With r²SCAN, we obtain for In$_{5}$IrLa$_{3}$ [#189] a R(450 nm) of 53 %, a R(550 nm) of 52 %, a R(633 nm) of 52 % and a R(650 nm) of 51 %.
With r²SCAN, we obtain for Bi$_{2}$InPt$_{7}$P$_{2}$ [#139] an electronic density of states N(E$_{F}$) with SO coupling of 0.26 per eV per atom.
With r²SCAN+U, we obtain for barium nickelate (BaNiO₃) [Pnma, No. 62] a mass density of 6.12 g cm⁻³ and a decomposition energy (negative if stable) of -69 meV atom⁻¹.
Calculations on MgHgO2 [C2/c] with r²SCAN yield an energy above the convex hull of 48 meV atom⁻¹, a cohesive energy of the solid of 3.61 eV per atom, a mass density of 8.19 g cm⁻³ and a formation energy E$_{f}$ calculated with spin–orbit coupling (SOC) of -1.654 eV per atom.
Calculations on Zr$_{3}$SeS$_{5}$(010) surface [#31] with r²SCAN+rVV10 yield a surface ionization potential of 6.6 eV.
Calculations on RhInGa [Pnma] with r²SCAN yield an unscreened free-carrier plasma energy ħω_p of 4.85 eV, a lowest principal unscreened plasma frequency of 3.99 eV, a lowest bulk plasmon energy of 14.69 eV, a solar absorptance α$_{s}$ (opaque) of 46 %, a luminous transmittance of a 10 nm thick film of 25 % and a hyperbolic window width of 0.00 eV.
Calculations on PtYCa [#189] with r²SCAN yield an Y 4d orbital occupancy per atom of 2.2, an yttrium 4d band centre (filled states only, Fermi level at zero) of -2.06 eV, a Pt 5d orbital occupancy per atom of 9.2 and a platinum 5d band centre (filled states only, Fermi level at zero) of -3.36 eV.
With r²SCAN, we obtain for double perovskite OsYBa$_{2}$O$_{6}$ an energy above the convex hull of 0.0 meV atom⁻¹, a cohesive energy of the solid of 6.11 eV per atom, a mass density of 7.36 g cm⁻³ and a formation energy E$_{f}$ calculated with spin–orbit coupling (SOC) of -2.777 eV per atom.
With GGA-PBEsol, we obtain for GaB4P4Sb [I-4] a θ$_{D}$ from the mean sound velocity of 697.1 K.
Calculations on Pt$_{4}$Sr$_{2}$As$_{2}$P [#119] with r²SCAN yield a mean atoms-in-molecules (AIM) basin volume for Sr of 17.0 Å³, a mean atoms-in-molecules (AIM) basin volume for Pt of 23.2 Å³, a mean atoms-in-molecules (AIM) basin volume for As of 18.1 Å³ and a mean atoms-in-molecules (AIM) basin volume for P of 16.2 Å³.
Calculations on YFeNi4 [P-6m2] with r²SCAN yield a plasma energy of 3.79 eV, a root mean square (RMS) electron velocity on the Fermi surface of 3.20 ×10⁵ m/s, a product of electrical resistivity ρ and carrier mean free path λ of 13.6 ×10⁻¹⁶ Ω m², a smallest intraband plasma frequency of 3.66 eV, a highest plasma frequency ω$_{p}$ in any direction of 4.03 eV and a resistivity × MFP along the best axis of 11.1 ×10⁻¹⁶ Ω m².
With r²SCAN with HSE06 band edges, we obtain for magnesium substituting for praseodymium ($\mathrm{Mg_{Pr}}$) in Pr$_{5}$Si$_{2}$O$_{17}$Se$_{3}$F [#2] (crystallographic site 2i, (x, y, z) = (0.31, 0.92, 0.14)) a ZPL (e⁻ capture at q = 0) of 4.19 eV, a relaxation energy E$_{rel}$ (electron capture, initial charge 0) of 1.33 eV, a mean phonon energy E$_{ph}$ for capture of an electron by the 0 charge state of 62 meV, a classical nonradiative multiphonon (NMP) barrier for electron capture in charge state 0 of 1.53 eV, an emission maximum assuming radiative electron capture by a center of charge 0 of 2.86 eV and a PL band width W(300 K) for electron capture by the 0 state of 0.74 eV.
With r²SCAN, we obtain for beta-Si$_{3}$N$_{4}$ (300 K) a median phonon group velocity (heat-carrying modes, minimum-κ direction) of 4.5 km s⁻¹ and a median lifetime of the phonons responsible for heat conduction along the hardest heat-flow direction of 59 ps.
With GW (G0W0 from HSE06), we obtain for Ca$_{2}$KRbAs$_{2}$ [#99] a computed band-gap energy of 2.5 eV.
Calculations on ZnZr$_{2}$Sc [#139] with r²SCAN yield a worst-axis resistivity scaling figure of merit ρ$_{0}$ × λ of 50.0 ×10⁻¹⁶ Ω m².
With r²SCAN, we obtain for Mg$_{14}$YCa [#123] an electric field gradient V$_{zz}$ at Ca of 0.20 ×10²¹ V/m², an electric field gradient asymmetry η at the calcium nucleus of 0.00, a Ca quadrupolar coupling magnitude of 0.200 MHz, a highest-frequency Ca NQR line of 0.043 MHz, an electric field gradient V$_{zz}$ at Y of 1.77 ×10²¹ V/m² and an electric field gradient asymmetry η at the yttrium nucleus of 0.00.
With r²SCAN+rVV10, we obtain for C$_{2}$H$_{8}$NO$_{3}$P [#19] an electric field gradient V$_{zz}$ at P of 3.33 ×10²¹ V/m², an electric field gradient asymmetry η at the phosphorus nucleus of 0.36, an electric field gradient V$_{zz}$ at N of 2.90 ×10²¹ V/m², an electric field gradient asymmetry η at the nitrogen nucleus of 0.05, a N quadrupolar coupling magnitude of 1.43 MHz and a highest-frequency N NQR line of 1.09 MHz.
In experiments on Ni2Ca (Fd-3m), the band gap is 0 eV (a metal, no gap). Calculations on Ni$_{2}$Ca [#194] with r²SCAN yield a computed band-gap energy of 0.0 eV.
With r²SCAN+rVV10, we obtain for PdBa$_{4}$ [#139] a layer strain upon isolation from the bulk of -4.1 %, an interlayer d-spacing of the bulk of 6.54 angstrom and a shortest interlayer contact distance d$_{min}$ of 4.52 angstrom.
With r²SCAN, we obtain for Cu$_{3}$AgO$_{4}$ [#84] a C$_{16}$ of 2.0 GPa.
Calculations on C16H12F3NO3 [P-1] with r²SCAN+rVV10 yield an energy above the convex hull of 278 meV atom⁻¹, a cohesive energy of the solid of 5.15 eV per atom and a mass density of 1.60 g cm⁻³.
With r²SCAN, we obtain for RaTc2P2 [I4/mmm] a heat of formation of -0.8 eV per atom.
With r²SCAN+rVV10, we obtain for La6AsP2Te3 [C2/m] a mean Bader effective charge Q$_{B}$ of La of 1.60 e, a mean Bader effective charge Q$_{B}$ of As of -1.79 e, a mean Bader effective charge Q$_{B}$ of P of -1.89 e and a mean Bader effective charge Q$_{B}$ of Te of -1.34 e.
With r²SCAN, we obtain for Al$_{2}$Ag$_{6}$Mg [#136] an Ag 4d contribution to N(E$_{F}$) in states per eV per Ag atom of 0.047 and an Al 3p contribution to N(E$_{F}$) in states per eV per Al atom of 0.51.
With GGA-PBEsol, we obtain for SnMnTl$_{4}$F$_{12}$ [#166] (at 4 GPa) a magnetic moment of 0.2 μB/atom.
With r²SCAN, we obtain for Rh$_{3}$ScY$_{2}$ [#65] a worst-axis resistivity scaling figure of merit ρ$_{0}$ × λ of 18.4 ×10⁻¹⁶ Ω m².
Calculations on indium substituting for palladium ($\mathrm{In_{Pd}}$) (next to 4 Cu, 7 Pd and 3 Ti) in Cu$_{4}$Pd$_{7}$Ti [#164] (In doping level: 14.3%) with HSE06 yield an electronic density of states near the Fermi level (within about 0.4 eV) of 0.349 states/eV per atom.
With r²SCAN, we obtain for Pt$_{8}$PdCa$_{3}$ [#166] a computed band-gap energy of 0.0 eV.
Calculations on TaNbNiP [P21/m] with r²SCAN yield a mean atomic volume of 14 Å3/atom.
With r²SCAN+U shifted to the HSE06 gap, we obtain for SnFe$_{2}$Na$_{3}$O$_{6}$ [#5] a long-wavelength refractive index of 1.95, a high-frequency dielectric constant ε$_{∞}$ of 3.82, an index of refraction at 589 nm of 1.76, a double refraction at long wavelengths of 0.183, an optical birefringence at 589 nm of 0.575 and an energy at which direct absorption first reaches 1 per micrometre of 1.90 eV.
With r²SCAN+rVV10, we obtain for Y$_{2}$LaBa$_{3}$Te$_{6}$ [#12] a density of states at the Fermi level of 0.48 per eV per atom.
Calculations on TcCuAl2 [Fm-3m] with r²SCAN with the coupling to phonons yield a r2SCAN Sommerfeld coefficient of 6.87 mJ/(mol K²).